Computed values

formula & symmetry & experiment & theory & volume [Å³/atom] \\
\hline
trigonal Hg2MgTe3 & P3m1 & - & PBEsol & 34 \\
RbK5H6 & C2/m & - & r2SCAN & 23 \\
monoclinic Zn3AgKS2O2 & Cm & - & HSE06 & 17 \\
monoclinic Lu2Ge2O7 & C2/m & Lu2Ge2O7 (P41212): volume 12.57 Å³/atom (diffraction) & PBEsol & 14 \\
tetragonal PtCoTi4 & P4/mmm & - & r2SCAN & 15 \\
SrBi2O6 & P-31m & volume 15.77 Å³/atom (diffraction) & SevenNet-0+D3(BJ) (machine-learned potential) & 16 \\
cubic ZnFe4Hf & F-43m & - & r2SCAN & 14 \\
monoclinic C6H8CuN6O8 & P21/c & volume 9.29 Å³/atom (293 K, diffraction) & r2SCAN+rVV10 & 9 \\
orthorhombic SnTi3O8 & Immm & - & r2SCAN & 11 \\
cubic Fe2Cd2O7 & Fd-3m & - & r2SCAN+U & 11 \\
ZnGa2Al & P4/mmm & - & r2SCAN & 16 \\
orthorhombic Sc3As & Cmcm & - & r2SCAN & 22 \\